Computed values

[r²SCAN0] Li₃AlF₆ (lithium hexafluoroaluminate) [P2₁/c, no. 14]: heat of formation = -3.55 eV/atom; vs experimental value: Li3AlF6 (C2/c): formation enthalpy = -3384 kJ/mol, or -3.507 eV/atom (298 K, NIST-JANAF thermochemical tables)
[r²SCAN with spin–orbit coupling] Ta-Co-Rh compound TaCoRh₂ [P4/mmm, no. 123]: MAE per unit volume = -1.67 MJ/m³, MCA energy = -0.58 meV per magnetic atom, μ₀M_spin = 0.34 T
[rev-vdW-DF2] CSe₂ (carbon diselenide) [Pnma, no. 62], at a pressure of 4 GPa: calculated band gap = 1.27 eV
[HSE] CuAsTeO₆ [P3̄1c, no. 163]: calculated band gap = 0.30 eV
[r²SCAN+rVV10 shifted to the HSE06 gap] Ba₂CaSe₃ (barium calcium selenide) [Fddd, no. 70]: RI at 589 nm (along a) = 2.36, b-axis refractive index at 589 nm = 2.35, n (E ∥ c, λ = 589 nm) = 2.35
[r²SCAN] ordered Hg₀.₅Cd₀.₅O [R3̄m, no. 166], temperature: 600 K: constant-volume heat capacity = 2.41 MJ/(m³ K), cubic anharmonic force as a percentage of the harmonic force at classical thermal displacements = 29
[r²SCAN] LiLa(CN2)2 [P21/m]: number of 2p electrons per nitrogen atom in filled states = 3.9, barycentre of the filled part of the N 2p band referenced to the valence band edge Ev = -3.03 eV
[r²SCAN+U+rVV10] PbMn₂Br₆ (lead manganese bromide) [C2/m, no. 12]: Vzz at the Pb nucleus = -7.74 ×10²¹ V/m², EFG asymmetry parameter η at the Pb site = 0.99, Vzz at the Mn nucleus = 0.92 ×10²¹ V/m², EFG asymmetry parameter η at the Mn site = 0.79, magnitude of the Mn quadrupole coupling constant = 7.35 MHz, highest ν_NQR(Mn) = 2.01 MHz
[r²SCAN with spin–orbit coupling] Ca₂MgAs₂ (calcium magnesium arsenide) [Cmc2₁, no. 36]: intrinsic thermopower at 900 K = -403 μV/K
[r²SCAN] ThCr2Si2-type BaCo₂As₂, (103) slab, outermost layer Co, subsurface As: shift of the outer Co atoms toward the vacuum, relative to the slab midplane = -0.34 Å
[PET-MAD-S 1.6+D3(BJ) (machine-learned potential)] Lu₈O₈H₇F [R3m, no. 160]: V/N = 11.7 Å^3/atom
[r²SCAN] GdGa2 [P6/mmm]: calculated band gap = 0.00 eV
[r²SCAN+rVV10] CsKNpS₃ (cesium potassium neptunium sulfide) [C2/c, no. 15]: energy above the ground-state hull = 96 meV atom⁻¹, atomisation energy per atom = 4.28 eV/atom, density = 4.14 g/cc, formation energy with SOC = -1.642 eV/atom
[r²SCAN] Sc-Rh compound Sc₃Rh [Pnma, no. 62]: position of the reflectivity dip = 460 nm, reflectance at the dip minimum = 42 %
[r²SCAN] CaLa₂Rh₄As₃ (calcium lanthanum rhodium arsenide) [P4̄m2, no. 115]: mean Bader atomic volume of calcium = 12.3 Å^3, mean Bader atomic volume of lanthanum = 21.1 Å^3, mean Bader atomic volume of rhodium = 20.2 Å^3, mean Bader atomic volume of arsenic = 20.2 Å^3
[r²SCAN] chalcopyrite MgSiAs2 [I-42d], at 600 K: frequency at 50% cumulative lattice thermal conductivity = 52 cm^-1, frequency at 90% cumulative lattice thermal conductivity = 122 cm^-1